DFT results

TiMnCo2As2 (Pmn21) | DFT-r2SCAN | V/N 13 Å^3/atom
AlIn3 (Pm-3m) | PET-OMAD-S (machine-learned potential) | V/N 23 Å^3/atom
LuIrSb (F-43m) | DFT-r2SCAN | formation energy from the elements -0.9 eV/atom
Ba4Bi2O (I4mm) | DFT-HSE06 | computed lowest direct bandgap 1.10 eV | density ρ 6.19 g/cm^3 | energy above the convex hull of competing phases -70 meV/atom
Hf2 Pd1 (#139), -1% biaxial strain in the (001) plane | DFT-PBEsol | electronic DOS in a window of about ±0.2 eV centered on the Fermi energy 0.630 states/eV per atom | ⟨vF⟩ 4.577 10⁵ m/s | Drude plasma energy ħω_p averaged over directions 4.722 eV | Drude plasma frequency for light polarized in the basal plane 4.754 eV | Drude ħω_p (c-axis component) 4.656 eV | ρ × λ (directional average) 11.98 10⁻¹⁶ Ω m²
Ni1 Si6 Tc5 Y3 (#22) | r2SCAN+rVV10 | formation energy from the elements -0.7 eV/atom
Cs1 F4 Ni1 (#123) | r2SCAN+U | maximum local magnetic moment 0.88 μ_B | saturation magnetisation μ_0M_s 0.00 T | energy by which FM order is favored over the best competing order -8 meV per magnetic atom
GaB2N2P (I-4m2) | HSE03 | computed energy gap 1.6 eV
In5GaP2As4 (P1), Al substituting for In (site 1 of 5), 1 in 10 | HSEsol | computed maximum gap around the Fermi energy 0.404 eV | computed energy of the lowest unoccupied state relative to the highest occupied state 0.404 eV
Cl6 Cs2 Na1 V1 (#225) | DFT-r2SCAN | net magnetic moment μ 0.2 μB/atom
C1 N2 Nb1 Ti2 (#156) | DFT-PBEsol (remark: doubtful) | formation energy from the elements -1.4 eV/atom
Hf1 Pd1 Ru1 Si2 (#119) | DFT-r2SCAN | lowest Γ-point phonon frequency excluding acoustic modes (imaginary reported as negative) 91.58 1/cm
2H-germanium carbide, at 4.5 GPa | PET-OMAD-S+D3(BJ) (machine-learned potential) | lattice thermal conductivity (κxx + κyy + κzz)/3 at 300 K 288.9 W m⁻¹ K⁻¹ | lattice thermal conductivity κ⊥ (normal to c) at 300 K 297.2 W m⁻¹ K⁻¹ | lattice contribution to the c-axis thermal conductivity at 300 K 272.4 W m⁻¹ K⁻¹ | orientation-averaged phonon thermal conductivity at 300 K for isotopically pure material 989.1 W m⁻¹ K⁻¹
Ge3 O14 Si1 Y4 (#166) | DFT-r2SCAN | density ρ 5.76 g/cm^3 | energy above the convex hull of competing phases 39 meV/atom | cohesive energy Ec 6.28 eV/atom
hexagonal Laves phase TaFe2 | DFT-r2SCAN | μ_0M (r2SCAN) 1.24 T | anisotropy field μ0H_A (self-consistent r2SCAN) 1.1 T | self-consistent r2SCAN energy-product limit 306 kJ/m³ | κ (magnetic hardness, r2SCAN, self-consistent) 0.68
Ba1 Pd2 Sb2 (#139), no spin | DFT-r2SCAN | density ρ 7.89 g/cm^3 | cohesive energy Ec 3.92 eV/atom | electronic DOS g(EF) 0.39 per eV per atom
Al1 Co2 Nb1 (#123) | DFT-PBEsol | lowest Γ-point phonon frequency excluding acoustic modes (imaginary reported as negative) 166.7 1/cm | phonon-limited in-plane resistivity ρab at 300 K 22.52 μΩ cm | c-axis ρe-ph at 300 K 18.62 μΩ cm | λe-ph 1.317 | electronic mean free path at T = 300 K 6.635 nm
Ni2Ge (P63/mmc), +2% biaxial strain in the (0001) plane | DFT-PBE | electronic DOS in a window of about ±0.2 eV centered on the Fermi energy 0.646 states/eV per atom | strain energy 10.73 meV/atom | mean biaxial stress (tension positive) 7.282 GPa
beryllium (#194), at 10 GPa | MACE-MPA-0 (machine-learned potential) (remark: without LO-TO splitting) | maximum zone-center phonon frequency (no LO-TO splitting) 769 1/cm
Ba1 Ir2 Rh1 Th2 (#63), (0 1 0) surface plane | DFT-PBE | WF 1.9 eV
F2 S2 Zn3 (#119) | DFT-HSE06 | computed lowest direct bandgap 3.63 eV
CaMgSi2O6 (R-3) | PET-OMAD-S (machine-learned potential) | shear modulus (VRH average) 88.41 GPa | Young's modulus E in the Hill approximation 218.8 GPa | elastic modulus C11 360.9 GPa | elastic modulus C12 90.09 GPa | elastic modulus C13 38.00 GPa | elastic modulus C33 236.3 GPa [experiment: CaMgSi2O6 (C2/c): shear modulus 73 GPa (powder, ultrasonic interferometry); CaMgSi2O6 (diopside, C2/c): Young's modulus 160.3 GPa (isotropic mean value for mineral)]
Bi1 Cd1 Pt1 (#216) | DFT-PBEsol | electrical resistivity anisotropy ratio (max/min) 1.00 | e-ph-limited resistivity at 300 K, minimised over current direction 11.97 μΩ cm | electrical resistivity of a square nanowire 8 nm wide at 300 K 25.1 μΩ cm
Bi1 Cl2 La1 Sr1 (#156) | DFT-r2SCAN | bulk modulus B0 41 GPa